First-principles data

PET-OMat-S (machine-learned potential) predicts that Sr4PbTe5 (space group I4/mmm, tetragonal) has a mean atomic volume of 37.6 Å³ per atom.
DFT-r2SCAN predicts that CsMgPO4 (space group P21/c) has an occupation n_5p per Cs atom of 6.0, a Cs 5p-band center vs. VBM (occupied states) of -6.29 eV, an occupation n_3p per P atom of 1.0, a P 3p-band center vs. VBM (occupied states) of -4.57 eV, an occupation n_2p per O atom of 5.2 and an O 2p-band center vs. VBM (occupied states) of -2.27 eV.
HISS predicts that ordered CdPbSe0.5S1.5 (space group C2, monoclinic) (remark: without LO-TO splitting) has a highest optical phonon frequency at Γ of 255 cm^-1.
GW (G₀W₀@r²SCAN) gives CuNbO3 (space group C2/m, monoclinic) (+2% biaxial strain in the (001) plane, other dimensions held) a calculated minimum direct band gap of 2.335 eV. In experiments on unstrained CuNbO3 (C2/m), the smallest direct gap is 2.09 eV (powder, diffuse reflectance).